DFT results

| formula | space group | system | measured | theory | remark | result |
|---|---|---|---|---|---|---|
| Hf₅NiSb₃ (hafnium nickel antimonide) | #193 | - | - | r2SCAN+rVV10 | - | theoretical band-gap energy 0.00 eV |
| dihydrogen monoxide | #102 | no spin | H2O (ice, P63/mmc): density 916.7 kg/m³ (273 K), cohesive energy 977.22 kJ/mol (270 K, enthalpy of atomisation from thermochemical data) | r2SCAN+rVV10 | - | crystal density 1.64 g cm⁻³; cohesive energy 3.57 eV per atom |
| elemental bismuth | #15 | - | Bi (R-3m): density 9.747 g/cm³ (293 K), cohesive energy 2.15 eV per atom | r2SCAN+rVV10 | - | crystal density 10.48 g cm⁻³; decomposition energy (negative if stable) 85 meV/atom; cohesive energy 2.46 eV per atom; density of states at the Fermi level 0.41 per eV per atom |
| RbScTe₂ (rubidium scandium telluride) | #166 | - | - | r2SCAN+rVV10 | without LO-TO splitting | maximum zone-center phonon frequency (no LO-TO splitting) 240 cm⁻¹ |
| lithium hydride | #194 | - | LiH (Fm-3m): formation enthalpy -90.54 kJ/mol, or -0.4692 eV/atom (powder, 298.15 K, National Bureau of Standards evaluation of thermochemical measurements) | r²SCAN | - | formation enthalpy -0.41 eV per atom |
| InAl₂BN₄ | #111 | - | - | PBEsol | - | m_h* (harmonic average over directions) 0.519 m_e; G_H 117.5 GPa; Hill-averaged Young's modulus 297.0 GPa; C11 318.2 GPa; C12 162.8 GPa |
| La₂NiZn₃ intermetallic | #8 | - | - | PBE | - | G-modulus 15.6 GPa; Young's modulus E 43 GPa |
| rock-salt scandium monoantimonide | - | -0.5% biaxial strain in the (110) plane | - | PBEsol | - | crystal density 5.699 g cm⁻³; average distance from each atom to its closest neighbor 2.887 Å; d_min(Sc–first shell) 2.887 Å; largest Sc–ligand distance in the first coordination shell 2.900 Å; out-of-plane strain normal to (110) 0.398 % |